Simulation summary

r2SCAN meta-GGA gives a H_i-V_Ga pair in beta-gallium(III) oxide (remark: v_Ga–H_i can rearrange into a lower defect) a metastable trap level E_t − E_v (0/-1) of 0.36 eV.
r2SCAN meta-GGA predicts that Zr6AgAs2 (P-62m) has a G of 63.1 GPa, a modulus of elasticity in tension of 162 GPa, a Poisson ratio of 0.28, a crystallographic density D_x of 7.25 g/cm^3, a K of 124 GPa and a universal elastic anisotropy (A_U) of 0.12.
r2SCAN meta-GGA gives BaYF5 (P21/m) an energy spacing of the two uppermost valence bands of 0.03 eV.
r²SCAN shifted to the HSE06 gap gives Cu2Mg3(PO4)3 (C2/c) a refractive index at 589 nm nearly normal to the ab plane of 1.68, a refractive index n along [010] at λ = 589 nm of 1.74 and a refractive index at 589 nm in a direction 3° from the a axis of 1.75.
r²SCAN+DMFT at 600 K with a fixed double counting, paramagnetic gives CoPd3Zn4 (I4/mmm) (double counting: fixed, bands: r2scan, kelvin: 600) a paramagnetic DMFT band gap of 0.0 eV, a m*/m_band (DMFT) of 1.50, a largest screened local moment along one axis from paramagnetic DMFT of 0.50 μ_B and a largest DMFT instantaneous on-site magnetic moment (z component) of 1.33 μ_B.
r²SCAN+U gives FeInVF6 (C2) an electron DOS effective mass of 17 mₑ, an effective density of states at the conduction band edge at 300 K of 1.8e+21 cm⁻³, a spacing of the two lowest conduction bands in the spin channel of the CBM of 1.31 eV, a m*_DOS,h of 20 mₑ, an effective density of states for holes at T = 300 K of 2.2e+21 cm⁻³ and an E(VB) − E(VB−1) in the spin channel of the valence-band maximum of 0.22 eV.
r2SCAN meta-GGA predicts that Ti6Ge5 (Ibam) has a r2SCAN resistivity of a square wire of width 8 nm at 300 K of 97.6 μΩ·cm.
r²SCAN+rVV10 with HSE06 band edges gives Be (0001) on top of AlF3 (11−20) an n-type Schottky barrier of 2.24 eV.
OFR2 gives CsRbLi4Cl6 (C2/m) a CBM effective mass of 0.45 mₑ.
r2SCAN meta-GGA gives Gd2ZnPo2O6(SO4)2 (P-1) a size of the spin moment per gadolinium atom with spin-orbit interaction included of 6.82 μ_B.
r²SCAN+rVV10 gives stannous sulfate (P-1) (remark: without LO-TO splitting) a highest Γ-point phonon frequency of 1139 cm^-1.
DFT (PBEsol) gives LuPd2Sb (Fm-3m) a ΔE_f of -0.8 eV per atom.
HSE06 hybrid DFT predicts that N_O in pseudowollastonite-type strontium metasilicate (site 8f at 0.11 0.31 0.75) (remark: further charges may be stable) has a trap level E_t − E_v (0/-1) of 2.34 eV and a trap depth E_c − E_t (0/-1) of 4.08 eV.
r2SCAN meta-GGA predicts that strontium indate (Fd-3m) has a mean atomic volume of 15 A^3/atom. As measured, SrIn2O4 (Pnma) has a volume of 13.10 Å³/atom (diffraction).
r²SCAN+U gives Mg2FeTaO6 (R3) (at 300 K) a phonon thermal conductivity (κ_ph) of 7.8 W/mK, a κ_L (isotopically pure) of 7.8 W/mK, a lattice thermal conductivity including grain-boundary scattering (100 nm grains) of 4.3 W/mK, a lattice thermal diffusivity α_L of 2.6 mm²/s, a constant-volume heat capacity of 2.93 MJ/(m³ K) and a heat-capacity-weighted mean anharmonic linewidth relative to frequency (%) of 1.7.
r²SCAN+rVV10 predicts that beta-mercury peroxide has a CBM effective mass of 0.50 mₑ.
r²SCAN+rVV10 predicts that ordered MoSe0.5S1.5 (P-6m2) (at 600 K) has a phonon thermal conductivity (κ_ph) of 27 W/mK, a κ_L (isotopically pure) of 30 W/mK, a lattice thermal conductivity including grain-boundary scattering (100 nm grains) of 16 W/mK, a lattice thermal diffusivity α_L of 13 mm²/s, a constant-volume heat capacity of 2.13 MJ/(m³ K) and a heat-capacity-weighted mean anharmonic linewidth relative to frequency (%) of 0.50.
MGGAC predicts that Ba2SrIn4O9 (R32) has a calculated VBM–CBM gap of 2.6 eV.
r2SCAN meta-GGA gives nickel hexacyanoplatinate (Fm-3m) an electron DOS effective mass of 16 mₑ, an effective density of states at the conduction band edge at 300 K of 1.6e+21 cm⁻³, a spacing of the two lowest conduction bands in the spin channel of the CBM of 0.00 eV, a hole effective mass of 35 mₑ, a m*_DOS,h of 19 mₑ and an effective density of states for holes at T = 300 K of 2.1e+21 cm⁻³.
HSE06 hybrid DFT predicts that Cs3Ca2H7 (I4/mmm) has a calculated VBM–CBM gap of 4.1 eV.
r2SCAN meta-GGA gives Sc2TiZn3 (P4/mmm) a bare conduction-electron plasma energy E_p of 3.32 eV, a lowest plasmon frequency of 13.78 eV, a solar absorptivity of the opaque material of 48 %, a luminous transmittance T_lum for a 10 nm thin film of 27 % and an average interband contribution to Im(ε) in the 800–2500 nm range of 19.
r²SCAN+rVV10 gives ordered Mg0.75Hg0.25Te (P-43m) a CBM effective mass of 0.18 mₑ.
r2SCAN meta-GGA gives Ti45Se16 (C2/m) a total magnetic moment per atom of 0.0 μB per atom.
r2SCAN meta-GGA predicts that Ti3Ga2Al (P4/mmm) has a G of 81 GPa and a modulus of elasticity in tension of 200 GPa.
r²SCAN+U gives Rb2UIBr5 (Cm) a U–Br nearest-neighbor distance of 2.78 Å, a U–I nearest-neighbor distance of 3.04 Å and a Rb–Br nearest-neighbor distance of 3.54 Å.
r²SCAN + spin-orbit coupling gives ZrAl8C7 (R-3m) (remark: The undoped crystal's own electrons and holes change the coefficient by 10 μV/K or more up to 10²⁰ per cm³ at 300 K, up to 10²¹ at 600 K and up to 10²¹ at 900 K, and the second set's often at heavier doping and lower temperature too. Those values, of which some even have their sign reversed, hang on the overlap, and on giving electrons and holes the same relaxation time. r2SCAN can close a real gap. HSE06 gives these bands a gap of 0.30 eV) an intrinsic S at 300 K of -71 uV/K, an intrinsic S at 600 K of -67 uV/K and an intrinsic S at 900 K of -60 uV/K.
r²SCAN+rVV10 and r²SCAN predicts that Ag2CdSnSe2S2 (C2) has a Fröhlich α (electrons) of 0.242, a polaron binding energy E_pol (electron) of 6.1 meV, a polaron effective mass m*_p (electron) of 0.087 mₑ, a hole Fröhlich coupling constant of 0.663, a hole-polaron binding energy E_b of 17 meV and an average ħω_LO of 25 meV.
r2SCAN meta-GGA predicts that Pd8Sb2S (C2/m) has a ΔE_f of -0.3 eV per atom.
r²SCAN with HSE06 band edges predicts that Li_Ca in monocalcium aluminate (P21/c) (site 4e at 0.47 0.24 0.15, in the growth that favours it most) has an E_f(q = +1, E_F = E_VBM) of 2.88 eV, an E_f(q = 0, E_F = E_VBM) of 2.87 eV and an E_f(q = -1, E_F = E_VBM) of 4.14 eV.
HSE06 hybrid DFT predicts that ordered Ga0.2Al0.8As (P21) has a calculated smallest direct gap of 2.24 eV, a calculated E_g^SOC of 2.06 eV, a crystallographic density D_x of 4.00 g/cm^3 and a ΔE vs. competing phases of 9 meV/atom.
r²SCAN+rVV10 gives a (101) slab of Ba3Mn2As2Te2 (Pnma) a surface IP of 3.2 eV.
r²SCAN+DMFT at 600 K with U = 4.1 eV and a fixed double counting predicts that Ti3Ge (I-4) (u: 4.1, double counting: fixed, bands: r2scan, kelvin: 600) has a relative DMFT spectral weight of the magnetic ions at the poorer gap edge (taken as 0 for no gap or a gap set by a wide band) of 0.00 %.